fluorite-type CoSi2 in Fm-3m, at 4 GPa by AM05 → cell volume per atom 12.2 Å³/atom; vs lab value: CoSi2 (Fm-3m) at ambient pressure: volume 12.87 Å³/atom (diffraction)